Computed values

Measurements on YbAs (Fm-3m) find an ordered moment of 0.85 μB (for Yb).
Task: estimate the PBE+D3 result for NaCl-type YbAs.
Answer: spin moment of Yb 0.00 μB

Task: estimate the r2SCAN result for Pa(SeO3)2F (C2/c).
Answer: field gradient Vzz (Pa) -17.1 ×10²¹ V/m², field gradient's asymmetry (Pa) 0.43, field gradient Vzz (Se) -35.4 ×10²¹ V/m², field gradient's asymmetry (Se) 0.25, field gradient Vzz (F) 4.16 ×10²¹ V/m² and field gradient's asymmetry (F) 0.52